{"compound": "lanthanum tetraboride", "space_group": "#127", "experimental value": "density 5.44 g/cm³ (UB4 type, X-ray density)", "method": "r2SCAN", "crystallographic density Dx [g/cc]": 5.39, "energy relative to competing phases [meV per atom]": -28, "atomisation energy per atom [eV/atom]": 6.36, "density of states at the Fermi level [per eV per atom]": 0.11}
{"compound": "antimony(V) chloride", "space_group": "#194", "method": "r2SCAN+D4", "formation energy [eV/atom]": -0.86}
{"compound": "LiCaF₃", "space_group": "#221", "method": "r2SCAN", "high-frequency dielectric constant ε∞ (r2SCAN)": 2.33}
{"compound": "Ag2NiCoF6", "space_group": "P21/c", "method": "PBE", "formation energy [eV/atom]": -1.40}
{"compound": "Ba₂MnSbO₆", "space_group": "#139", "method": "r2SCAN", "crystallographic density Dx [g/cc]": 6.76, "atomisation energy per atom [eV/atom]": 5.14}
{"compound": "BaGeTeO6", "space_group": "P312", "system": "temperature: 300", "method": "Boltzmann equation in PET-MAD (on a structure that the potential relaxed and DFT didn't)", "phonon MFP at 50% of cumulative κL at 300 K from the Boltzmann transport equation with an MLIP [nm]": 22.1}
{"compound": "Mn₂MoO₆", "space_group": "#136", "method": "r2SCAN+U", "maximum on-site magnetic moment [Bohr magnetons]": 3.20, "magnetization [T]": 1.00, "modulus of the electron spin polarization P(EF) [%]": 100, "FM stabilisation energy against the most favourable competing order [meV per magnetic atom]": 35}
{"compound": "Mo₂ReO₈", "space_group": "#12", "method": "r2SCAN+rVV10", "magnetization M [Bohr magnetons per atom]": 0.00}
{"compound": "Pb₄CdTe₅(110)", "space_group": "#87", "system": "7.1 Å film", "method": "HSE06", "theoretical lowest direct band-gap energy E_dir [eV]": 1.563}
{"compound": "Th₃InC", "space_group": "#221", "system": "wavelength: 450, thickness: 10", "method": "PBEsol, for the best-conducting or the mean polarisation", "energy of the lowest-lying plasmon mode for the most conducting or the mean polarization [eV]": 8.53}
{"compound": "rorisite (CaFCl)", "space_group": "P4/nmm", "method": "PET-OMat-S (machine-learned potential)", "Tr(κL)/3 at 300 K [W m⁻¹ K⁻¹]": 2.470, "κL (⊥ c, 300 K) [W m⁻¹ K⁻¹]": 3.022, "κph ∥ c at 300 K [W m⁻¹ K⁻¹]": 1.364, "isotropic average of the lattice thermal conductivity tensor at 300 K in the absence of isotopic disorder [W m⁻¹ K⁻¹]": 2.485}
{"compound": "Ta₃Mn₃C", "space_group": "#109", "system": "double counting: fixed, kelvin: 600", "method": "PBEsol+DMFT at 600 K with a fixed double counting, paramagnetic", "theoretical paramagnetic-phase band gap from dynamical mean-field theory [eV]": 0.0, "DMFT mass enhancement": 2.4, "γ_DMFT per f.u. [mJ/(mol K²)]": 68.6, "long-lived local magnetic moment (DMFT) [Bohr magnetons]": 1.7, "DMFT instantaneous local magnetic moment [Bohr magnetons]": 2.59}
{"compound": "vanadium(II) selenide", "space_group": "#194", "system": "on the lattice of NiSe", "method": "PBEsol", "lowest zone-center optical phonon frequency (negative if imaginary) [cm^-1]": 212.8}
{"compound": "2H-tungsten(IV) telluride", "method": "r2SCAN", "theoretical lowest direct band-gap energy E_dir [eV]": 1.078}
{"compound": "Sr in Al10Ga26N36", "method": "VASP (HSE06 on PBE+U geometries)", "trap level above the valence band edge [eV]": 1.237, "hole capture barrier height [eV]": 0.266, "log10 of the hole-capture rate coefficient [cm³/s]": -8.23, "temperature of the DLTS peak [K]": 571}
{"compound": "Nb₃N₅", "space_group": "#63", "method": "r2SCAN", "formation energy [eV/atom]": -1.07}
{"compound": "wurtzite cadmium(II) selenide", "system": "at 3 GPa", "experimental value": "CdSe (P63mc) at ambient pressure: electron mass 0.13 m_e (mean value)", "method": "PBEsol", "electron effective mass m* [m_0]": 0.06}
{"compound": "ordered In₀.₂₅Ga₀.₇₅Sb", "space_group": "#215", "method": "PBEsol", "K0 [GPa]": 49}
{"compound": "AlB2-type magnesium diboride", "space_group": "#191", "system": "-2.4% biaxial strain in the (11-20) plane, other dimensions held", "experimental value": "unstrained MgB2 (P6/mmm): band gap 0 eV (a metal, no gap)", "method": "PBE", "theoretical band-gap energy [eV]": 0.00}
{"compound": "rhombohedral perovskite lanthanum aluminium oxide", "system": "at 8 GPa", "experimental value": "LaAlO3 (perovskite, R-3c) at ambient pressure: band gap 5.6 eV", "method": "HSE06@PBE", "theoretical band-gap energy [eV]": 5.80}
{"compound": "ZnIBr", "space_group": "Pmmn", "method": "HSE06", "theoretical smallest direct gap [eV]": 3.31}
{"compound": "bcc elemental lithium", "system": "-4.5% biaxial strain in the (001) plane", "experimental value": "unstrained Li (Im-3m): plasma energy 6.4 eV (by fitting optical data), plasma energy 6.4 eV (Drude fit to optical data)", "method": "optB88-vdW", "density of states N(E) averaged over approximately EF ± 0.2 eV [states/eV per atom]": 0.494, "average electron speed at the Fermi level [10⁵ m/s]": 8.088, "intraband plasma frequency ωp (isotropic average) [eV]": 6.675, "Drude plasma frequency for light polarized in the basal plane [eV]": 6.695, "unscreened plasma frequency along c [eV]": 6.633, "ρ0λ averaged over transport directions [10⁻¹⁶ Ω m²]": 9.375}
{"compound": "CaRhSi", "space_group": "#129", "method": "r2SCAN", "crystallographic density Dx [g/cc]": 4.84, "energy relative to competing phases [meV per atom]": -7, "atomisation energy per atom [eV/atom]": 4.95, "density of states at the Fermi level [per eV per atom]": 0.44}
{"compound": "CoB₂O₃F₂", "space_group": "#8", "method": "r2SCAN+U+rVV10", "crystallographic density Dx [g/cc]": 3.58, "energy relative to competing phases [meV per atom]": 11}